Simulation summary

r²SCAN run on Ca3CuON2 [P4/mmm] finished: log moment slope with log volume = 0.05, hydrostatic bulk modulus = 98.4 GPa
rev-vdW-DF2 run on rhombohedral (NO)(SO3F) [R3m] finished: net magnetic moment = 0.0 μB/atom
r2SCAN+U run on monoclinic Na2CrSiO4(CO3) [P2_1/m] finished: site moments (Cr) = 1.72 μB
r2SCAN-L run on V6SiAs [Pm-3] finished: volume = 13 Å³/atom
r²SCAN run on Y2TaPt4Ga3 [P-4m2] finished: electrons per atom (filled shells, Ga 4s) = 1.2, band centre from the Fermi level (filled shells, Ga 4s) = -7.29 eV, electrons per atom (filled shells, Ga 4p) = 2.4, band centre from the Fermi level (filled shells, Ga 4p) = -3.50 eV
r2SCAN + spin-orbit coupling run on orthorhombic HgGeS [Pmmn] (remark: The undoped crystal's own electrons and holes change the coefficient by 10 μV/K or more up to 10²⁰ per cm³ at 300 K, up to 10²⁰ at 600 K and up to 10²⁰ at 900 K, and the second set's often at heavier doping and lower temperature too. Those values, of which some even have their sign reversed, hang on the overlap, and on giving electrons and holes the same relaxation time. r2SCAN can close a real gap. HSE06 gives these bands no gap) finished: undoped carriers of each sign (300 K) = 1.4e+20 per cm³, undoped carriers of each sign (600 K) = 1.6e+20 per cm³, undoped carriers of each sign (900 K) = 1.9e+20 per cm³
r2SCAN+rVV10 run on tetragonal RbSrBrCl2 [P4/mbm] finished: distance to the next valence band = 0.00 eV
GW (G₀W₀@r2SCAN) run on Sr2PbO4 [Pbam] finished: calculated band gap = 3.0 eV; vs experiment: optical gap 1.75 eV (roughly, at room temperature, by diffuse reflectance, on a powder)
r²SCAN run on tetragonal LiCaPdF6 [P4_2nm] finished: calculated least direct gap = 0.91 eV
r²SCAN run on tetragonal La2MgPt4Sb3 [P-4m2] finished: interband ε2 (3 eV) = 11, interband ε2 (5 eV) = 7.7
strained cells' stresses (r2SCAN+rVV10) run on rhombohedral Bi2SnTe4 [R-3m] finished: longitudinal modulus, as AMSET was given it = 60 GPa
HSE06+D3 run on trigonal Sn3Zr2SSe9 [P3m1], +3% uniaxial strain along [11-20] finished: calculated smallest direct gap = 1.604 eV, energy relative to the unstrained cell = 7.010 meV/atom, uniaxial stress, positive in tension = 2.828 GPa
r²SCAN run on RbBa2OsO5 [Immm] finished: largest spin moment within a sphere = 1.24 μB
r²SCAN run on orthorhombic Ca2HfO4 [Pbam] finished: mean linear thermal expansion at 300 K = 9.8 ppm/K, mean linear thermal expansion from 300 to 1000 K = 11.1 ppm/K, fully quasi harmonic thermal expansion at 300 K = 10.2 ppm/K, mean Gruneisen parameter at 300 K = 1.52, thermal pressure at 300 K = 3.8 MPa/K, zero point swelling = 0.76 % of volume
r2SCAN+rVV10 run on cubic ordered AlSb0.75As0.25 [P-43m] finished: nearest neighbours (Al–As) = 2.51 Å, nearest neighbours (Al–Sb) = 2.65 Å
r²SCAN run on corundum-type In2O3 [R-3c] finished: static dielectric constant = 12
r²SCAN run on La5CoSi2 [Pbam] finished: states at the Fermi level per eV per atom of its element (La 5d) = 0.74, states at the Fermi level per eV per atom of its element (La 4f) = 0.080, states at the Fermi level per eV per atom of its element (Co 3d) = 0.28, states at the Fermi level per eV per atom of its element (Si 3p) = 0.24
r²SCAN run on trigonal Nb2CTeSe [P3m1] finished: superconducting temperature at other mu star (0.10) = 0.13 K, superconducting temperature at other mu star (0.16) = 0.00 K
GGA-PBEsol run on monoclinic SrCaFeN2 [C2/m], -1.5% uniaxial strain along [100] finished: net magnetic moment = 0.0 μB/atom
HSE run on ordered Hf0.5Zr0.5O2 [Pc], Sr dopant on a Hf site, an ordered alloy (remark: the host may rearrange around Sr_Hf(+2); shallow levels aren't counted) finished: highest stable charge = 2 e
mBEEF run on rhombohedral Zr2PtNiSi2 [R3m] finished: hole mass (harmonic mean over directions) = 0.826 m_e
r²SCAN run on tetragonal La2MgAg3In4 [P-4m2] finished: wavelength (dip in reflectance) = 410 nm, reflectance (dip in reflectance) = 45 %
r2SCAN+rVV10 run on Si3Cl8 [F-43c] finished: mean Bader charge (Si) = 2.01 e, mean Bader charge (Cl) = -0.75 e
r2SCAN+rVV10 run on monoclinic TlLuGeTe3 [P2_1/m] finished: energy above hull = 33 meV/atom, cohesive energy = 3.85 eV/atom, density = 7.02 g/cm³, formation energy with spin-orbit coupling = -0.730 eV/atom